First-principles data

Within r²SCAN, hexagonal HoO3H3 is found to have a m*_DOS (electrons) of 0.57 m_e, an effective density of states in the conduction band at room temperature of 1.1e+19 per cm³, an energy separation between the two lowest conduction bands of 1.90 eV, a hole effective mass m_h* of 1.2 m_e, a hole DOS effective mass of 1.4 m_e and a N_v at room temperature of 4.2e+19 per cm³.

Within HSE06, thallium cerium selenide (TlCeSe2) [R-3m, no. 166] is found to have a theoretical direct gap E_g^dir of 2.11 eV.

ordered Ba0.8Sr0.2F2 [I4/m, no. 87] was studied in r²SCAN (remark: without LO-TO splitting), where its highest optical phonon frequency at Γ equals 313 1/cm.

Within r2SCAN with HSE06 band edges, Cr_Ga in monoclinic Ga2S3 (on the 4a site, fractional coordinates 0.16, 0.4, 0.49) is found to have a ZPL (h⁺ capture at q = -1) of 1.64 eV, a relaxation energy E_rel (hole capture, initial charge -1) of 0.36 eV, a mean phonon energy E_ph for capture of a hole by the -1 charge state of 39 meV, a lower limit of the Huang-Rhys parameter for hole capture at q = -1 of 9.4, a classical barrier for nonradiative hole capture in charge state -1 of 1.14 eV and an emission maximum assuming radiative hole capture by a center of charge -1 of 1.28 eV.

Ga4PAsSb2 [Amm2, no. 38] was studied in TM (remark: doubtful: the cell isn't fully relaxed), where its E_f equals -0.2 eV atom⁻¹.

Within r²SCAN, gold gallium antimonide (Au4GaSb) [P-1, no. 2] is found to have a resistivity–mean free path product along the worst axis of 12.5 ×10⁻¹⁶ Ω m².

Within r2SCAN+rVV10, Pnma TiSi(110) on Pm-3m YPt3(110) is found to have an ideal work of separation of 4.24 J/m^2, a shortest interatomic distance across the interface of 2.25 Å and a Φ(film) − Φ(substrate) of -0.81 eV.

La2Pd3Al2 [Cmcm] was studied in r²SCAN, where its average Bader volume of La equals 22.1 Å3, its average Bader volume of Pd equals 27.9 Å3 and its average Bader volume of Al equals 10.9 Å3.

TiCoSi [P-62m] was studied in r²SCAN, where its absolute value of the nuclear quadrupole coupling constant of cobalt equals 1.58 MHz and its highest NQR transition frequency for Co equals 0.338 MHz.

strontium zinc oxide (SrZnO2) [Cmcm, no. 63] was studied in PBEsol, where its mean atomic volume equals 14 Å³/atom. Experiment gives SrZnO2 (Pnma) a volume of 13.90 Å³/atom (diffraction).

thallium cerium protactinium sulfide (Tl3Ce2PaS6) [C2/m, no. 12] was studied in r2SCAN+rVV10, where its mean atomic volume equals 28 Å³/atom.

Within r2SCAN+rVV10, an orthorhombic Sr3GeO (010)/monoclinic BiVO4 (010) junction is found to have an ideal work of separation of 1.44 J/m^2 and a shortest interatomic distance across the interface of 2.10 Å.

C13H14O2 [P21] was studied in r2SCAN+rVV10, where its effective mass of electrons equals 7.80 m_e.

Within r²SCAN, magnesium zirconium tantalum carbide (MgZr2Ta3C6) [C2/m, no. 12] is found to have a density of 9.68 g/cm3, an energy relative to competing phases of 73 meV atom⁻¹ and an E_coh of 7.50 eV atom⁻¹.

MgZn3O4 [Pmn21] was studied in r²SCAN, where its effective mass of electrons equals 0.27 m_e.

H_i in cadmium beryllium sulfide (Cd3BeS4) [P-43m, no. 215] (at the defect's most favorable μ limit) was studied in r2SCAN with HSE06 band edges, where its defect formation enthalpy with the Fermi energy at midgap equals 1.31 eV.

silver manganese fluoride (Ag6MnF12) [R-3, no. 148] was studied in r2SCAN+U, where its net magnetization equals 0.1 μB/atom.

Within PBEsol, scheelite VScO4 (+1% biaxial strain parallel to (110)) is found to have a lowest Γ-point phonon frequency excluding acoustic modes (imaginary reported as negative) of 171.0 1/cm, an orientationally averaged electronic relative permittivity ε_r,∞ of 6.125 and a n_avg (long-wavelength limit, mean over directions) of 2.475.

bismuth zinc vanadium oxide (BiZn2VO6) [P-1, no. 2] was studied in r²SCAN, where its effective mass of electrons at an angle of 11° to the crystallographic b axis equals 2.1 m_e, its electron effective mass at 5° from the normal to the bc plane equals 7.0 m_e and its conduction-band effective mass at 11° from the normal to the (001) plane equals 12 m_e.

Within PBEsol, intermetallic Co2PdSn4 [R-3m, no. 166] (+1.5% biaxial strain parallel to (0001)) is found to have a lowest Γ-point phonon frequency excluding acoustic modes (imaginary reported as negative) of 89.85 1/cm.

NaCrHf2F11 [P-1] was studied in r2SCAN+U, where its net magnetization equals 0.3 μB/atom.

Within r2SCAN+rVV10 with HSE06 band edges, O_i in Te2SeO7 [Pmn2_1, no. 31] (remark: further charges may be stable) is found to have a ZPL position for electron capture by a center of charge 0 of 2.74 eV and a classical activation energy for non-radiative electron capture by a centre of charge 0 of 0.00 eV.

cesium rubidium silver antimonide (CsRb3Ag2Sb2) [Pm, no. 6] was studied in r2SCAN+rVV10 shifted to the HSE06 gap, where its static refractive index n(0) equals 2.59, its electronic part of the relative permittivity (ε_el) equals 6.68, its optical constant n at 589 nm equals 3.29, its Δn (long-wavelength limit) equals 0.398, its optical anisotropy Δn (589 nm) equals 0.748 and its threshold energy for direct absorption of 1 per micrometer equals 2.08 eV.

Within r2SCAN+U, Ti5Mn3Sr7BaO24 [Cm, no. 8] is found to have a shear modulus of 121 GPa, a Young modulus of 297 GPa, a Poisson's coefficient ν of 0.23, a density of 5.46 g/cm3, a hydrostatic bulk modulus of 183 GPa and a universal anisotropic index of 0.01.

Within r²SCAN, intermetallic HfTaIr2 [P4/mmm, no. 123] is found to have an electric field gradient asymmetry η at the hafnium nucleus of 0.00 and an electric field gradient asymmetry η at the tantalum nucleus of 0.00.

Within r²SCAN, intermetallic Fe4Rh [R-3m, no. 166] is found to have a net magnetization of 2.4 μB/atom. Experiment gives Fe0.8Rh0.2 (alloy) a saturation moment per atom of 2.42 μB.

Within r2SCAN+rVV10, an antifluorite Na2O (110)/cubic GaP (110) junction is found to have an ideal work of separation of 1.60 J/m^2, a shortest interatomic distance across the interface of 1.96 Å and an interface dipole potential step ΔV of -3.54 eV.

intermetallic Ti6Co5Rh [Immm, no. 71] was studied in r²SCAN, where its C11 equals 284 GPa, its C12 equals 114 GPa, its C13 equals 109 GPa, its C22 equals 276 GPa, its C23 equals 113 GPa and its C33 equals 282 GPa.

intermetallic V2AuAl [I4/mmm, no. 139] was studied in r²SCAN, where its resistivity–mean free path product along the worst axis equals 19.3 ×10⁻¹⁶ Ω m².

Within r²SCAN, Ti3TaW [C2/m] is found to have an interband contribution to ε_2 at 3 eV of 17 and an interband contribution to ε_2 at 5 eV of 12.

A (100) slab of ordered CdTe0.2S0.8 [I-4m2, no. 119] (Cd5TeS4 termination above Cd5TeS4, from the bulk band edges) was studied in r2SCAN+rVV10, where its surface EA equals 4.8 eV.

Within r²SCAN, intermetallic Mg5Ag3 [I4/mmm, no. 139] is found to have a N_4d(E_F) of Ag in states/(eV·Ag atom) of 0.020.